DFT results

Compound & Space group & System & Theory & Remark & Result & experimental value \\
\hline
LaY2Cu2Ga2 & R-3m, #166 & - & DFT (r2SCAN) & - & interband ε2 (0.5 eV) 37; interband ε2 (0.75 eV) 23; interband ε2 (1 eV) 30; interband ε2 (1.25 eV) 31; interband ε2 (1.5 eV) 23; interband ε2 (2 eV) 20 & - \\
BaLaAuSeS2 & Cmcm, #63 & Au monovacancy (V_Au), at the chemical potential limit most favorable to the defect & r2SCAN+rVV10 with HSE06 band edges & further charges may be stable & formation energy with Fermi level at valence band top (charge +1) 1.36 eV; formation energy with Fermi level at valence band top (charge 0) 1.13 eV; formation energy with Fermi level at valence band top (charge -1) 1.22 eV & - \\
Zn5In & C2/m, #12 & - & DFT (r2SCAN) & - & bulk modulus 52 GPa & - \\
La4Bi2AsTe & P2/m, #10 & - & r2SCAN+rVV10 & - & bulk modulus 60 GPa & - \\
Sc3Ir2Au & P4/mmm, #123 & - & DFT (r2SCAN) & - & wavelength (dip in reflectance) 410 nm; reflectance (dip in reflectance) 31 % & - \\
SmMoO4F & P2_1/c, #14 & evaluated at temperature T = 600 K & DFT (r2SCAN) & - & frequency below which heat is carried (50%) 46 cm-1; frequency below which heat is carried (90%) 771 cm-1 & - \\
SrAuSi3 & I4mm, #107 & (101) facet, top layer Si, then Au and, on the other side, top layer Sr, then Si & DFT (r2SCAN) & - & mean surface energy 1.00 J/m²; mean tensile surface stress averaged over directions 0.6 N/m & - \\
Sc3Rh5B2 & P4/mbm, #127 & - & DFT (r2SCAN) & - & unscreened plasma energy of free electrons 3.66 eV; least unscreened plasma energy over polarisations 2.71 eV; lowest plasmon 13.32 eV; plasmonic quality −ε1/ε2 at 633 nm 0.01; sunlight absorbed by an opaque piece 46 %; daylight through a 10 nm film 32 % & - \\
Sn2H3CPO3Cl2 & P-1, #2 & - & r2SCAN+rVV10 & - & vibrational free energy (50 K) 123 meV/atom; vibrational free energy (100 K) 120 meV/atom; vibrational free energy (200 K) 107 meV/atom; vibrational free energy (298 K) 86 meV/atom; vibrational free energy (600 K) -6 meV/atom; vibrational free energy (1000 K) -177 meV/atom & - \\
I-42d MgGeAs2(001) on I-42d AgAlS2(101) & - & - & r2SCAN+rVV10 with HSE06 band edges & - & valence offset (film less substrate) 1.48 eV; conduction offset (film less substrate) -0.20 eV & - \\
L12 TaRh3 & - & - & PBE+D3 & - & volume 14.3 Å³ per atom & volume = 14.38 Å³/atom (diffraction) \\
Mn2PaSe6 & C2/m & - & r2SCAN+rVV10 & - & volume 24.4 Å³ per atom & - \\
MnBr3 & R-3, #148 & FM state & vdW-DF-cx & - & net moment 1.00 μB per atom & - \\
BaSi7N10 & Pc, #7 & electron carriers & r2SCAN with spin–orbit coupling & - & Seebeck coefficient at 300 K (doping 1e+18 per cm³) -476 μV/K; Seebeck coefficient at 300 K (doping 1e+19 per cm³) -280 μV/K; Seebeck coefficient at 300 K (doping 1e+20 per cm³) -109 μV/K; Seebeck coefficient at 300 K (doping 1e+21 per cm³) -21 μV/K & - \\
Tl2HgGeTe4 & I-42m & holes & HSE06 with spin–orbit coupling & - & highest power factor over relaxation time (with a coefficient of at least 100 microvolt per K, 600 K) 8.4 ×10¹⁰ W/(m K² s); highest power factor over relaxation time (with a coefficient of at least 100 microvolt per K, 900 K) 17 ×10¹⁰ W/(m K² s) & - \\
Ca2PtIrN2 & Pmmm, #47 & - & DFT (r2SCAN) & - & shear modulus 56.2 GPa; Young's modulus 146 GPa; Poisson ratio 0.30; density 8.20 g/cm³; hydrostatic bulk modulus 102 GPa; universal anisotropy index 3.9 & - \\
trigonal SrMg2As2(10-11)/cubic Ge(111) stack, fit 3 & - & - & r2SCAN+rVV10 & - & work of separation 0.904 J/m²; shortest distance across 2.59 Å; interface dipole -1.64 eV & - \\
ZrCu6Si2 & P4/mmm, #123 & - & DFT (r2SCAN) & - & width of hyperbolic range 0.00 eV; mean interband ε2 from 800 to 2500 nm 42 & - \\
trigonal Sc2C(0001)/orthorhombic GeS(100) Schottky contact & - & - & r2SCAN+rVV10 with HSE06 band edges & this method failed a lab check: a barrier's change between two metals on one substrate & electron barrier 0.52 eV; hole barrier 1.17 eV & - \\
zinc blende CdTe & F-43m, #216 & complex formed by In substituting for Cd and H at an interstitial site (In_Cd–H_i) & hybrid DFT (HSE06) & - & binding energy (positive if they attract) (In_Cd(+1) + H_i(+1) → In_Cd–H_i(+2)) -0.38 eV; binding energy (positive if they attract) (In_Cd(+1) + H_i(-1) → In_Cd–H_i(0)) 0.78 eV & - \\
Na3VO3S & R3c, #161 & - & hybrid DFT (HSE06) & - & calculated least direct gap 4.37 eV; calculated band gap with spin-orbit coupling 4.35 eV & - \\
Lu2Cu2O5 & Pna2_1, #33 & - & r2SCAN and HSE06 & - & largest longitudinal e 0.08 C/m²; largest longitudinal d 0.2 pC/N; largest shear d 0.5 pC/N; size of hydrostatic d 0.7 pC/N; largest longitudinal g 2.1 mV m/N; largest thickness coupling k2 0.0 % & - \\
YbCd(OH)2Cl2 & P3m1, #156 & - & r2SCAN+rVV10 & - & sizes of spin moments (with spin-orbit coupling, Yb) 0.13 μB; net spin moment (with spin-orbit coupling) 0.13 μB per formula unit & - \\
Co4Ni3Pd & P2/m, #10 & - & PBEsol+DMFT & - & largest lasting moment of a d shell in the paramagnet 1.178 μB; largest instantaneous moment of a d shell 1.733 μB; mass enhancement of the quasiparticles 2.696 & - \\
CaPd2InGa & - & thin (100)-oriented layer, thickness t ≈ 9 Å (ordered-cell indices), Al substitution at the outermost Ga sites & rev-vdW-DF2 & - & work function 4.04 eV & - \\
Rb2AcNpSe4 & P2/m & - & r2SCAN+rVV10 & - & net moment 0.50 μB per atom & - \\
Bi3SbSe6 & P2_1/m, #11 & - & r2SCAN+rVV10 shifted to the HSE06 gap & - & calculated onset above band gap 0.15 eV; onset of direct absorption at 10 per μm 1.82 eV; direct absorption at 589 nm 22 per μm; efficiency of an ideal solar cell 0.5 μm thick by direct absorption 28.6 % & - \\
Ga2O(PO4) & P-1, #2 & - & DFT (r2SCAN) & - & rms displacement along one axis at 0 K (Ga) 0.040 Å; rms displacement along one axis at 0 K (P) 0.038 Å; rms displacement along one axis at 0 K (O) 0.054 Å & - \\
Fe4Pt & I4/m, #87 & - & r2SCAN+DMFT at 600 K with a fixed double counting, paramagnetic & - & paramagnet's gap by DMFT 0.0 eV; largest instantaneous local moment along one axis by DMFT 2.53 μB; paramagnet's largest lasting local moment along one axis by DMFT 2.14 μB & - \\
InAsO3 & R3m & at 600 K & DFT (r2SCAN) & - & lattice thermal conductivity within one 100 nm grain (a) 2.6 W/(m K); lattice thermal conductivity within one 100 nm grain (b) 2.6 W/(m K); lattice thermal conductivity within one 100 nm grain (c) 1.7 W/(m K) & - \\
La6Si2N & P21/c & - & DFT (r2SCAN) & - & field gradient Vzz (Si) -1.75 ×10²¹ V/m²; field gradient's asymmetry (Si) 0.92; field gradient Vzz (N) 0.47 ×10²¹ V/m²; field gradient's asymmetry (N) 0.76; quadrupole coupling size (N) 0.234 MHz; highest NQR line (N) 0.220 MHz & - \\
GdCl2 & P6_3/mmc, #194 & - & r2SCAN+rVV10 & - & calculated excess of a free layer's least direct gap over its band gap 0.80 eV; depth of a free layer's highest filled level below the vacuum's 4.61 eV; step in the vacuum level across a free layer 0.00 eV; calculated excess of a free layer's band gap over the crystal's 0.32 eV; net moment of a free layer 66.4 μB per nm² & - \\